Computed values

According to r²SCAN, averaged at 300 K, over all directions, CuZn2GaS4 [I-42m, no. 121] has an average effective mass of holes of 1.13 m0.
According to r²SCAN+U shifted to the HSE06 gap, hexagonal DyMnO3 [P6_3cm, no. 185] (remark: 4f levels left out) has a computed absorption onset energy minus bandgap of 0.01 eV, an energy at which direct absorption first reaches 10 per micrometre of 3.97 eV, an absorption coefficient at 589 nm from direct transitions of 0.00 per μm and an ideal solar cell efficiency η (thickness L = 0.5 μm, direct absorption) of 10.3 %.
At the r²SCAN with spin–orbit coupling level, LiCuHfSe3 [P2_1/m, no. 11] shows a valence-band spin-splitting energy of 0.00 meV, a valence-band linear Rashba/Dresselhaus spin-splitting coefficient of 0.00 eV Å, a conduction-electron spin splitting of 0.00 meV and a CB spin-splitting coefficient α of 0.00 eV Å.
According to HSE06 hybrid DFT, β-HfMo2O8 (+3% uniaxial deformation along [100]) has a cell volume per atom of 13 Å³ per atom.
At the r²SCAN+rVV10 level, AgCu2Cl6 [P-1] shows a second-order elastic constant C24 of 0.0 GPa, a second-order elastic constant C25 of -3.2 GPa, a second-order elastic constant C26 of 1.3 GPa, a second-order elastic constant C34 of 5.9 GPa, a second-order elastic constant C35 of 3.3 GPa and a second-order elastic constant C36 of -1.9 GPa.
According to DFT (PBEsol), CaCdOS [P6_3mc, no. 186] (fixed CaZnOS cell) has a second-order elastic constant C33 of 133.8 GPa, a second-order elastic constant C44 of 23.98 GPa, a Poisson's ratio (Hill) of 0.398, a longitudinal sound speed in the polycrystalline material of 5.568 km s⁻¹, a transverse acoustic velocity vT in polycrystalline form of 2.289 km s⁻¹ and a ΘD (elastic) of 300.1 K.
At the SevenNet-l3i5 (machine-learned potential) level, V4GaSn [P4/mmm, no. 123] shows a bulk modulus B0 of 167 GPa.
According to r²SCAN with HSE06 band edges, substitutional O on the S site in ternary skutterudite Ge3Ir2S3 [R-3, no. 148] (at (0.03, 0.19, 0.83), Wyckoff 18f, defect E_form minimized over allowed chemical potentials) has an E_form at the VBM (q = 0) of 1.40 eV, an E_form at the VBM (q = -1) of 2.65 eV and an E_form at the VBM (q = -2) of 4.05 eV.
According to SevenNet-l3i5 (machine-learned potential), SrScIr2Ga2 [P-3m1] has a GH of 24.86 GPa, a Young's modulus (Voigt–Reuss–Hill average) of 67.35 GPa, a second-order elastic constant C11 of 135.9 GPa, a second-order elastic constant C12 of 78.47 GPa, a second-order elastic constant C13 of 48.15 GPa and a second-order elastic constant C33 of 96.76 GPa.
At the r2SCAN meta-GGA level, Hf3Co6Al2 [Im-3m, no. 229] shows a Fermi-level density of states g(EF) in the presence of SOC of 0.98 per eV per atom and an E_coh (SOC) of 5.19 eV/atom.
At the HSE06 hybrid DFT level, Cu6MnWSe8 [P-4m2, no. 115] shows a computed energy gap of 0.0 eV.
According to r²SCAN+rVV10, against HSE06's band edges, an As self-interstitial in Ga4SbAs3 [P-43m, no. 215] has an energy of the defect's acceptor level (E_VBM = 0) of 0.50 eV and a trap depth of the deepest defect level, relative to the nearest band edge of 0.33 eV.
According to r2SCAN meta-GGA, Hf2ZrNi2AuZn3 [Amm2] has a Fermi-level density of states g(EF) in the presence of SOC of 0.57 per eV per atom.
At the r2SCAN meta-GGA level, La2FeNiGe4 [Amm2, no. 38] shows a logarithmic derivative of the magnetic moment with respect to volume of 0.98 and an inverse volume compressibility of 91.6 GPa.
According to r²SCAN+U, La2NiO4 [Cmce] has a shear modulus μ of 70.4 GPa, a Young's modulus of elasticity of 181 GPa, a transverse contraction ratio of 0.29, a density of 6.96 g/cm3, an inverse volume compressibility of 139 GPa and a universal elastic anisotropy index of 0.35. Experimentally, La2NiO4 (Fmmm) has a density of 7.02 g/cm³ (powder, 298 K, from literature cell parameters, X-ray density).
At the r²SCAN+rVV10 level, Na2PbHfCl8 [P2/m] shows a Hf-site Vzz of -4.29 ×10²¹ V/m², an EFG asymmetry (Hf) of 0.30, an absolute value of the nuclear quadrupole coupling constant of hafnium of 349 MHz and a position of the highest-frequency peak in the hafnium NQR spectrum of 74.2 MHz.
According to r²SCAN with spin–orbit coupling, BaTe2 [C2/m, no. 12] has a valence-band spin-splitting energy of 0.00 meV, a valence-band linear Rashba/Dresselhaus spin-splitting coefficient of 0.00 eV Å, a conduction-electron spin splitting of 0.00 meV and a CB spin-splitting coefficient α of 0.00 eV Å.
At the r²SCAN0+SOC level, NaInGeF6 [P312, no. 149] (fixed NaInSnF6 cell) shows a computed minimum direct band gap of 6.152 eV.
According to r²SCAN+rVV10, RbNaMgCl4 [P2_1/m, no. 11] has an average electron effective mass of 0.43 m0.
According to r2SCAN meta-GGA, Sr2Mg3Ag2 [C2/m, no. 12] has an E_f of -0.2 eV/atom.
According to r2SCAN meta-GGA, Ta4Nb5V [P4/mmm, no. 123] has a bulk modulus B0 of 175 GPa.
According to HSE12s, Rh3Zn2Sb [P-3m1] has a computed energy gap of 0.0 eV.
At the HSE06 hybrid DFT level, Y3In3ZrTe8 [R-3m] shows a computed energy gap of 0.0 eV.
At the r2SCAN meta-GGA level, SmCuCd [P-62m, no. 189] shows an interband ε2 averaged over 800–2500 nm of 36.
At the r2SCAN meta-GGA level, c-BN ((110)-plane biaxial strain: +2.4%, cell clamped out of plane) shows a strain energy Es of 20.99 meV/atom and a mean biaxial stress (tension positive) of 23.09 GPa.
According to r2SCAN meta-GGA, a (1 1 0) slab of LaIn3 [Pm-3m, no. 221] (top layer half a layer of In, then LaIn) has a workfunction of 3.7 eV.
At the PET-MAD-S 1.6 (machine-learned potential) level, In4GaP4Sb [Imm2] (at 1.5 GPa) (remark: without LO-TO splitting) shows an ω_max(Γ) of 344 cm⁻¹.
According to r2SCAN meta-GGA, LaCeHgO2 [I4mm] has a spectral position of the reflectivity minimum of 490 nm and a R at the reflectance dip of 20 %.
At the r2SCAN meta-GGA level, Sc6SiP2Te3 [C2/m, no. 12] shows a Bader volume averaged over Sc sites of 11.6 Å³, a Bader volume averaged over Si sites of 31.0 Å³, a Bader volume averaged over P sites of 29.2 Å³ and a Bader volume averaged over Te sites of 36.2 Å³.
According to r²SCANh, Si2ON2 [Cmc2_1, no. 36] has an isotropic shear modulus of 104 GPa, an isotropic Young's modulus of 250 GPa, a Poisson's ratio (polycrystalline average) of 0.202, a second-order elastic constant C11 of 333 GPa, a second-order elastic constant C12 of 82.7 GPa and a second-order elastic constant C13 of 54.2 GPa. As measured, it has a shear modulus of 92 GPa (ceramic, hot-pressed), a Young's modulus of 216.5 GPa (polycrystal, 100% dense, ultrasonic pulse-echo overlap and resonance) and a Poisson's ratio of 0.2 (ceramic, extrapolated to zero porosity, MgO additive, ultrasonic phase comparison).
At the r2SCAN meta-GGA level, ZrFe2SiC [Cmcm, no. 63] shows a second-order elastic constant C11 of 266 GPa, a second-order elastic constant C12 of 149 GPa, a second-order elastic constant C13 of 119 GPa, a second-order elastic constant C22 of 272 GPa, a second-order elastic constant C23 of 100 GPa and a second-order elastic constant C33 of 329 GPa.
According to r2SCAN meta-GGA, Sr2MgCu [Amm2] has a distance to the convex hull of 111 meV/atom, a cohesive energy Ec of 2.27 eV/atom and a density of 3.22 g/cm3.